Computed values

HfPd7P2 (I4/mmm, no. 139) by r2SCAN → bulk modulus 181 GPa
La5NiPb3 (P63/mcm, no. 193) by r2SCAN → calculated band gap with spin-orbit coupling 0.00 eV
wurtzite InSb (P63mc, no. 186), +1.5% axial strain in the [0001] direction by PBE0 → volume 35.1 Å³ per atom [expt.: unstrained InSb (F-43m): volume = 34.12 Å³/atom (diffraction)]
ZnTa4S8 (F-43m, no. 216) by r2SCAN → distance to the next valence band 0.00 eV